First-principles data

| compound | space group | experimental value | theory | remark | result |
|---|---|---|---|---|---|
| Li2ClF | P4/nmm, no. 129 | - | r²SCAN | - | formation energy -2.6 eV per atom |
| ordered ScCuGe0.5Sn0.5 | P3m1, no. 156 | - | HSE06 | - | formation energy -0.7 eV per atom |
| Cs2Pb(NO3)2Cl2 | I41/amd, no. 141 | volume = 20.52 Å³/atom (298 K, diffraction) | r²SCAN | - | volume 21 Å³ per atom |
| film of cubic CdSe(110) on tetragonal ZnSnAs2(110) | - | - | r²SCAN+rVV10 with HSE06 band edges | not checked against measurements | valence offset (film less substrate) -0.90 eV; conduction offset (film less substrate) -0.15 eV |